As measured, ZrC (Fm-3m) has a linear thermal expansion coefficient of 6.7 10⁻⁶/K (face-centred cubic, 293 to 873 K), a heat capacity of 9.13 cal/(mol K) (298.15 K) and a standard entropy of 33.3 J/(mol K) (cubic, 298 K). With PBEsol, we obtain for rock salt ZrC a directionally averaged linear coefficient of thermal expansion (CTE) at 300 K of 5.392 10⁻⁶/K, a thermodynamic Grüneisen parameter γ_th at 300 K of 1.561, a constant-pressure heat capacity (Cp) at 300 K of 37.94 J/(mol K) and an entropy at 298.15 K of 33.04 J/(mol K). With a learned potential, harmonic, at constant volume, on a structure that the potential relaxed and DFT didn't, we obtain for Ta3NTe3 in P6_3/m (element: Te) a harmonic vibrational heat capacity at T = 298 K using a machine-learning force field (MLFF) of 163.8 J/(mol K). Experiment gives InCuSe2 (I-42d) a linear thermal expansion coefficient of 6.6 10⁻⁶/K and a standard entropy of 158.2 J/(mol K) (298.15 K, adiabatic calorimetry). With PET-OMAD-S (machine-learned potential), we obtain for chalcopyrite InCuSe2 in I-42d a lowest zone-center optical phonon frequency (negative if imaginary) of 53.45 cm-1, a directionally averaged linear coefficient of thermal expansion (CTE) at 300 K of 6.786 10⁻⁶/K, a thermodynamic Grüneisen parameter γ_th at 300 K of 0.742, a constant-pressure heat capacity (Cp) at 300 K of 96.12 J/(mol K) and an entropy at 298.15 K of 162.24 J/(mol K). With PBEsol, quasi-harmonic to first order, at constant pressure, we obtain for BeCo2Si in Fm-3m an isobaric heat capacity C_p at 300 K (PBEsol) of 83.6 J/(mol K). With PBEsol, we obtain for SnPb2S3 in P-3m1 an entropy at 298.15 K of 263.64 J/(mol K). Calculations on ReRu in Pmma with PBEsol, quasi-harmonic to first order, at constant pressure yield an isobaric heat capacity C_p at 300 K (PBEsol) of 48.4 J/(mol K). Measurements on LiBr (Fm-3m) at ambient pressure find a Grüneisen parameter of 1.7 (298.15 K, thermodynamic) and a heat capacity of 48.94 J/(mol K) (298.15 K). Measurements on LiBr (NaCl type, Fm-3m) at ambient pressure find a linear thermal expansion coefficient of 50 10⁻⁶/K. Measurements on LiBr (cubic, Fm-3m) at ambient pressure find a standard entropy of 74.1 J/(mol K) (298 K). With PBEsol, we obtain for B1 LiBr (at 10 GPa) a directionally averaged linear coefficient of thermal expansion (CTE) at 300 K of 16.32 10⁻⁶/K, a thermodynamic Grüneisen parameter γ_th at 300 K of 1.461, a constant-pressure heat capacity (Cp) at 300 K of 45.24 J/(mol K) and an entropy at 298.15 K of 55.88 J/(mol K). With PET-OMAD-S (machine-learned potential), we obtain for WAl5 in P6322 a lowest zone-center optical phonon frequency (negative if imaginary) of 114.2 cm-1, a directionally averaged linear coefficient of thermal expansion (CTE) at 300 K of 11.18 10⁻⁶/K, a linear thermal expansivity normal to the c-axis at 300 K of 12.82 10⁻⁶/K, a linear thermal expansion coefficient parallel to the c axis at 300 K of 7.874 10⁻⁶/K, a thermodynamic Grüneisen parameter γ_th at 300 K of 1.944 and a constant-pressure heat capacity (Cp) at 300 K of 134.82 J/(mol K). Experimentally, ZnS (F-43m) has a linear thermal expansion coefficient of 6.5 10⁻⁶/K (polycrystal, CVD, treated at high temperature and pressure). Experimentally, ZnS (hexagonal, P63mc) has a linear thermal expansion coefficient of 6.5 10⁻⁶/K (in the basal plane). Experimentally, ZnS (phase not stated) has a Grüneisen parameter of 0.63 (298 K). Experimentally, ZnS (sphalerite, F-43m) has a heat capacity of 43.8 J/(mol K) (273 K). Experimentally, ZnS (α (hexagonal), P63mc) has a linear thermal expansion coefficient of 4.59 10⁻⁶/K (single crystal, along c). Calculations on 4H-ZnS in P6_3mc with PBEsol yield a lowest zone-center optical phonon frequency (negative if imaginary) of 56.81 cm-1, a directionally averaged linear coefficient of thermal expansion (CTE) at 300 K of 6.465 10⁻⁶/K, a linear thermal expansivity normal to the c-axis at 300 K of 6.638 10⁻⁶/K, a linear thermal expansion coefficient parallel to the c axis at 300 K of 6.117 10⁻⁶/K, a thermodynamic Grüneisen parameter γ_th at 300 K of 0.788 and a constant-pressure heat capacity (Cp) at 300 K of 45.18 J/(mol K). With PBEsol, we obtain for ZnHgSeTe in Pmm2 a lowest zone-center optical phonon frequency (negative if imaginary) of 27.22 cm-1, a directionally averaged linear coefficient of thermal expansion (CTE) at 300 K of 6.540 10⁻⁶/K, a thermodynamic Grüneisen parameter γ_th at 300 K of 0.705, a constant-pressure heat capacity (Cp) at 300 K of 97.08 J/(mol K) and an entropy at 298.15 K of 181.56 J/(mol K). When Ca (Fm-3m) at ambient pressure is measured, the Grüneisen parameter is 1.1. When Ca (fcc, Fm-3m) at ambient pressure is measured, the linear thermal expansion coefficient is 23 10⁻⁶/K (293 to 373 K). When Ca (α, Fm-3m) at ambient pressure is measured, the heat capacity is 6.26 cal/(mol K) (298.15 K). Calculations on alpha-Ca (at 3 GPa) with PBEsol (remark: doubtful: the smearing may have much effect on the result) yield a directionally averaged linear coefficient of thermal expansion (CTE) at 300 K of 12.11 10⁻⁶/K, a thermodynamic Grüneisen parameter γ_th at 300 K of 0.815 and a constant-pressure heat capacity (Cp) at 300 K of 25.06 J/(mol K). Calculations on Ni3InN in Pm-3m with PET-OMAD, quasi-harmonic to first order, at constant pressure (on a structure that the potential relaxed and DFT didn't) yield a C_p at 300 K (MLIP) of 111.5 J/(mol K). Calculations on rosiaite-type SrSb2O6 with PET-OMAD, quasi-harmonic to first order, at constant pressure (on a structure that the potential relaxed and DFT didn't) yield a C_p at 300 K (MLIP) of 171.9 J/(mol K). With PBEsol, quasi-harmonic to first order, at constant pressure, with the electrons' part, if any, we obtain for WPdP8 in P-31c an isobaric heat capacity C_p at 300 K (PBEsol) of 214 J/(mol K). With PET-OMAD-S (machine-learned potential), we obtain for Ir2AgY3 in P-3m1 a directionally averaged linear coefficient of thermal expansion (CTE) at 300 K of 10.61 10⁻⁶/K, a thermodynamic Grüneisen parameter γ_th at 300 K of 1.799, a constant-pressure heat capacity (Cp) at 300 K of 147.84 J/(mol K) and an entropy at 298.15 K of 255.42 J/(mol K). With LDA, we obtain for TiHfH4 in P4/mmm a directionally averaged linear coefficient of thermal expansion (CTE) at 300 K of 5.208 10⁻⁶/K, a thermodynamic Grüneisen parameter γ_th at 300 K of 1.200, a constant-pressure heat capacity (Cp) at 300 K of 56.904 J/(mol K) and an entropy at 298.15 K of 66.96 J/(mol K). Calculations on Ca3NaSbO6 in R-3c (element: Sb) with r²SCAN, harmonic yield an upper edge divided by lower edge of the lowest-frequency gap in the r2SCAN phonon spectrum (set to 1 without a gap) of 1.06, a ZPVE (r²SCAN) of 60.0 meV/atom, a r2SCAN phonon entropy S_ph(298 K) of 222 J/(mol K), a mean vibration frequency of antimony atoms with the r²SCAN meta-GGA of 249 cm-1, a Sb-sublattice mean force constant at the r2SCAN level of 633 N/m and a single-axis r.m.s. atomic displacement √⟨u²⟩ of Sb at T = 0 K (r2SCAN meta-GGA) of 0.0287 angstrom. With PBEsol, harmonic, at constant volume, we obtain for AlGaCu2S4 in I-4 a harmonic C_v(298 K) from PBEsol of 176.0 J/(mol K). In experiments on TaC (Fm-3m), the Sommerfeld coefficient is 3.2 mJ/(mol K²) (B1, low-temperature specific heat). With r²SCAN with the coupling to phonons, we obtain for rock salt TaC in Fm-3m a γ (r2SCAN) of 2.76 mJ/(mol K²). Calculations on B2 AlRu in Pm-3m (element: Ru) with PBEsol, harmonic, at constant volume yield a harmonic C_v(298 K) from PBEsol of 44.2 J/(mol K). With PBEsol+DMFT at 600 K, we obtain for CaCu3V4O12 in Im-3 a magnetic-ion contribution to the states at the poorer edge of the DMFT gap (0 if there is no gap or a wide band sets it) of 0.0 % and an electronic heat capacity coefficient by DMFT of 118 mJ/(mol K²). With harmonic phonons (r²SCAN+U, with PBEsol's Born charges), we obtain for TiF2 in Fm-3m a r2SCAN+U top-to-bottom frequency ratio of the first phonon gap (1 if gapless) of 1, a phonon zero-point energy E_ZP from r2SCAN with a Hubbard U correction of 53.7 meV/atom, a vibrational contribution to the entropy at T = 298 K from r2SCAN with a Hubbard U correction of 60.6 J/(mol K) and a harmonic isochoric heat capacity at 298 K from r2SCAN with a Hubbard U correction of 63.3 J/(mol K). Calculations on Li2Ti3Ag5 in P4/nmm with PET-MAD, quasi-harmonic to first order, at constant pressure (on a structure that the potential relaxed and DFT didn't) yield a C_p at 300 K (MLIP) of 237 J/(mol K). Calculations on Re2MoTi in Fm-3m with r²SCAN, quasi-harmonic to first order, at constant pressure yield a r2SCAN isobaric heat capacity at 300 K of 93.6 J/(mol K). With PET-OMAD-S (machine-learned potential), we obtain for PtTi3 in Pm-3n a lowest zone-center optical phonon frequency (negative if imaginary) of 121.7 cm-1, a directionally averaged linear coefficient of thermal expansion (CTE) at 300 K of 9.310 10⁻⁶/K, a thermodynamic Grüneisen parameter γ_th at 300 K of 1.685, a constant-pressure heat capacity (Cp) at 300 K of 94.48 J/(mol K) and an entropy at 298.15 K of 122.40 J/(mol K). Calculations on LaKO2 in R-3m with PBEsol, harmonic yield a top-to-bottom frequency ratio of the lowest-lying gap in the PBEsol phonon spectrum (1 when there is no gap) of 1, a harmonic ZPVE at the GGA-PBEsol level of 39.6 meV/atom and a vibrational entropy at 298 K (PBEsol) of 116.8 J/(mol K). With PBEsol+DMFT at 600 K, we obtain for NaNi2O4 in C2/m (double counting: following, kelvin: 600) a magnetic-ion contribution to the states at the poorer edge of the DMFT gap (0 if there is no gap or a wide band sets it) of 0.0 % and an electronic heat capacity coefficient by DMFT of 41.3 mJ/(mol K²). When ScSi (Cmcm) is measured, the linear thermal expansion coefficient is 9.4 10⁻⁶/K (293 to 853 K). With PBEsol, we obtain for CrB-type ScSi in Cmcm a lowest zone-center optical phonon frequency (negative if imaginary) of 187.5 cm-1, a directionally averaged linear coefficient of thermal expansion (CTE) at 300 K of 8.784 10⁻⁶/K, a thermodynamic Grüneisen parameter γ_th at 300 K of 1.368, a constant-pressure heat capacity (Cp) at 300 K of 44.88 J/(mol K) and an entropy at 298.15 K of 46.16 J/(mol K). When AlF3 (R-3c) is measured, the heat capacity is 75.1 J/(mol K) (298 K). Calculations on alpha-AlF3 in R-3c with PBEsol yield a lowest zone-center optical phonon frequency (negative if imaginary) of 97.58 cm-1, a directionally averaged linear coefficient of thermal expansion (CTE) at 300 K of 20.41 10⁻⁶/K, a linear thermal expansivity normal to the c-axis at 300 K of 29.35 10⁻⁶/K, a linear thermal expansion coefficient parallel to the c axis at 300 K of 2.533 10⁻⁶/K, a thermodynamic Grüneisen parameter γ_th at 300 K of 0.713 and a constant-pressure heat capacity (Cp) at 300 K of 75.92 J/(mol K). Calculations on L12 TaIr3 in Pm-3m with PBEsol yield a lowest zone-center optical phonon frequency (negative if imaginary) of 130.0 cm-1, a directionally averaged linear coefficient of thermal expansion (CTE) at 300 K of 5.818 10⁻⁶/K, a thermodynamic Grüneisen parameter γ_th at 300 K of 2.294, a constant-pressure heat capacity (Cp) at 300 K of 97.60 J/(mol K) and an entropy at 298.15 K of 137.64 J/(mol K). Calculations on PdCs2C2 in P-3m1 with PET-OMAD-S (machine-learned potential) yield a directionally averaged linear coefficient of thermal expansion (CTE) at 300 K of 22.02 10⁻⁶/K, a thermodynamic Grüneisen parameter γ_th at 300 K of 1.273, a constant-pressure heat capacity (Cp) at 300 K of 108.95 J/(mol K) and an entropy at 298.15 K of 197.15 J/(mol K). Calculations on rock salt YSe with PBEsol yield a directionally averaged linear coefficient of thermal expansion (CTE) at 300 K of 12.44 10⁻⁶/K, a thermodynamic Grüneisen parameter γ_th at 300 K of 1.874, a constant-pressure heat capacity (Cp) at 300 K of 49.46 J/(mol K) and an entropy at 298.15 K of 75.44 J/(mol K).